Computed values

compound & symmetry & system & expt. & functional & remark & result \\
\hline
monoclinic Ag$_2$CdSiSeS$_3$ & No. 8 & at 300 K & - & DFT-r2SCAN & - & phonon thermal conductivity (κ$_{ph}$) 0.53 W/(m·K); isotopically pure κ$_{ph}$ 0.54 W/(m·K); κ$_{lat}$ (grain size 100 nm) 0.45 W/(m·K); lattice component of thermal diffusivity 0.33 mm²/s; constant-volume heat capacity 1.63 MJ/(m³ K); heat-capacity-weighted mean anharmonic linewidth relative to frequency (%) 6.6 \\
monoclinic GeO$_2$ & No. 12 & - & GeO2 (rutile, P42/mnm): band gap = 4.68 eV (10 K, optical absorption) & r²SCAN+rVV10 & - & calculated lowest direct bandgap 3.222 eV \\
triclinic C$_9$H$_9$NO$_2$ & No. 2 & - & - & DFT-HSE06 & - & calculated smallest direct gap 4.03 eV; calculated band gap in the presence of spin-orbit coupling 4.03 eV \\
orthorhombic Rh$_5$Pt$_4$Zn & No. 47 & - & - & DFT-r2SCAN & - & unscreened Drude plasma energy 5.11 eV; smallest eigenvalue of the unscreened plasma frequency tensor 4.16 eV; localised surface plasmon Q factor (−ε$_1$/ε$_2$) for 633 nm light 1.0; solar absorptance α$_s$ (opaque) 20 %; luminous transmittance T$_{lum}$ for a 10 nm thin film 14 %; width of the hyperbolic region 0.00 eV \\
tetragonal SrZrRh & No. 129 & - & - & DFT-r2SCAN & - & Re ε$_r$ at 633 nm wavelength 1.0; ε$_2$ at 633 nm 12 \\
C11H10Cu2I2N2S & P-1 & O on N's site, site 2i at 0.13 0.42 0.38 & - & r²SCAN+rVV10 with HSE06 band edges & further charges may be stable & unpaired electron count at charge 0 1; unpaired electron count at charge -1 0.00 \\
tetragonal La$_2$Ir$_3$CuGa$_4$ & No. 115 & -1% biaxial strain in the (110) plane & - & PET-OMAD-S (machine-learned potential) & - & E$_{strain}$ -0.029 meV/atom; direction-averaged in-plane stress σ$_{ip}$ (positive for tension) 0.054 GPa \\
ScGa3N4 & Cm & Ga on N's site, site 2a at 0.31 0 0.3 & - & DD-RSH-CAM & further charges may be stable & acceptor level (0/-) above E$_v$ 2.98 eV; acceptor level (0/-) below E$_c$ 0.76 eV; double acceptor level (-/2-) above E$_v$ 3.41 eV; double acceptor level (-/2-) below E$_c$ 0.34 eV \\
monoclinic KGeClF$_2$ & No. 11 & - & - & DFT-r2SCAN & - & hole effective mass along a 0.54 m0; hole effective mass along the b axis 6.9 m0; effective mass of holes along c* 18 m0 \\
RbK3Se2 & P-4m2 & - & - & DFT-PBEsol & - & m$_h$* (harmonic average over directions) 2.571 m0; Hill shear modulus 8.05 GPa; E$_{Hill}$ 20.83 GPa; elastic modulus C$_{11}$ 27.41 GPa; elastic modulus C$_{12}$ 12.79 GPa \\
orthorhombic Sr$_5$Co$_{14}$C$_{10}$ & No. 69 & - & - & DFT-PBE & - & mean atomic volume 11.0 Å^3/atom \\
monoclinic LiOsCl$_6$ & No. 12 & - & - & r²SCAN+rVV10 & - & magnetic moment 0.00 Bohr magnetons per atom \\
rhombohedral CuBr$_3$ & No. 166 & - & - & DFT-r2SCAN & - & minimum optical phonon frequency ω$_{min}$ at the Γ point (imaginary modes negative) 24.42 1/cm \\
amorphous Ta53Bi47 oxide & - & - & - & r²SCAN+rVV10 & a learned potential made the glass & amorphous limit of thermal conductivity (Cahill–Pohl) at room temperature 0.60 W/(m·K); glass-limit thermal conductivity from Cahill's formula for T ≫ Θ$_D$ 0.63 W/(m·K); longitudinal sound velocity 3.34 km s⁻¹; shear wave velocity 1.79 km s⁻¹ \\
monoclinic Ca$_3$Au$_4$In$_2$ & No. 12 & - & - & DFT-r2SCAN & - & R(450 nm) 57 %; R(550 nm) 61 %; R(633 nm) 54 %; R(650 nm) 55 % \\
orthorhombic Ca$_3$BiP & No. 62 & - & - & r²SCAN+rVV10 & - & energy above the ground-state hull 0.0 meV/atom; cohesive energy E$_c$ 3.77 eV/atom; mass per unit volume 3.86 g/cm^3; ΔH$_f$ (incl. SOC) -1.211 eV/atom \\
trigonal PtSe$_2$ (0001) deposited on tetragonal InGaAs$_2$ (100) [zincblende (110)] & - & - & - & r²SCAN+rVV10 & this method failed a lab check: work of separation & ideal work of separation 0.29 J m⁻² \\
monoclinic PdAu$_4$Zn & No. 12 & - & - & DFT-r2SCAN & - & density of states at the Fermi level 0.31 per eV per atom \\
BaAg2SiS3Se & Cmm2 & - & - & DFT-HSE06 & - & mean atomic volume 24.1 Å^3/atom \\
orthorhombic Ba$_2$CdSe$_3$ & No. 62 & - & - & r²SCAN+rVV10 & - & formation energy -1.87 eV/atom \\
monoclinic Cs$_{12}$(HF)(SH)$_6$(SeH)$_4$Te(230) & No. 6 & - & - & r²SCAN+rVV10 & - & surface energy γ 0.26 J m⁻² \\
tetragonal SnTe$_2$ & No. 122 & - & - & r²SCAN+rVV10 & - & electric field gradient V$_{zz}$ at Sn 1.33 ×10²¹ V/m²; η of the EFG at Sn 0.00; electric field gradient V$_{zz}$ at Te -61.2 ×10²¹ V/m²; η of the EFG at Te 0.36 \\
monoclinic LiCo$_2$P$_3$O$_{10}$ & No. 11 & - & - & r²SCAN+U & - & electric field gradient V$_{zz}$ at Li 0.29 ×10²¹ V/m²; η of the EFG at Li 0.54; magnitude of the Li quadrupole coupling constant 0.281 MHz; highest zero-field quadrupole resonance frequency of the Li nuclei 0.147 MHz; electric field gradient V$_{zz}$ at Co 8.92 ×10²¹ V/m²; η of the EFG at Co 0.38 \\
hcp Ni & No. 194 & - & - & DFT-r2SCAN & - & Im ε$_{inter}$ at ħω = 3 eV 11; Im ε$_{inter}$ at ħω = 5 eV 3.6 \\
ZrSn$_2$Se$_6$ & - & atomically thin sheet & - & DFT-r2SCAN & - & VBM depth below vacuum 6.47 eV \\
TiSi$_2$/β-Ga$_2$O$_3$ (010) metal-semiconductor junction & - & - & - & r²SCAN with HSE06 band edges & this method failed its lab check & electron Schottky barrier 0.24 eV; hole Schottky barrier 3.94 eV \\
RuAl(110) on BaO(110) (rock salt structure) & - & - & - & r²SCAN+rVV10 & - & interfacial distance 1.23 Å \\
tetragonal Nb$_5$Cr$_4$Al & No. 123 & - & - & DFT-r2SCAN & - & mean atomic volume 15.3 Å^3/atom \\
Ta3V2Ge3 & P63/mcm & - & - & DFT-r2SCAN & - & magnitude of the V quadrupole coupling constant 4.98 MHz; highest zero-field quadrupole resonance frequency of the V nuclei 1.07 MHz; electric field gradient V$_{zz}$ at Ge 9.35 ×10²¹ V/m²; η of the EFG at Ge 0.57; magnitude of the Ge quadrupole coupling constant 44.3 MHz; highest zero-field quadrupole resonance frequency of the Ge nuclei 7.19 MHz \\
SrCa4O5 & C2/m & - & - & DFT-r2SCAN & - & mass per unit volume 3.77 g/cm^3; signed distance to the hull of all other phases (positive above) 20 meV/atom; cohesive energy E$_c$ 5.58 eV/atom \\
tetragonal Ga$_2$AsP (001) [zincblende (100)] deposited on cubic ZnS (100), coincidence cell 2 & - & - & - & r²SCAN+rVV10 & - & shortest interatomic distance across the interface 2.37 Å \\
C23H12OS2 & C2 & - & - & r²SCAN+rVV10 & - & formation energy 0.06 eV/atom \\